DFT results

- C15Bi2O15W3 [P-1], at 2 GPa: r²SCAN+rVV10+SOC (remark: doubtful: the cell isn't fully relaxed) volume 14.9 Å³ per atom [experiment: C15Bi2O15W3 (P-1) at ambient pressure: volume = 17.61 Å³/atom (diffraction)]
- FeNiRhPd [Pmmm]: r2SCAN meta-GGA net magnetic moment 1.35 μB per atom
- R-3 Ba2BiSbO6(10-11) on I-42d MgGeP2(100): r²SCAN+rVV10 work of separation 0.98 J/m², shortest distance across 1.62 Å, interface dipole -2.36 eV
- NbRhAl2, (110) slab, about 8 Å thick (on the ordered crystal's own axes), with Co for the outermost Al: HISS (remark: doubtful: the result may owe much to the strain of another method's geometry) work function 3.95 eV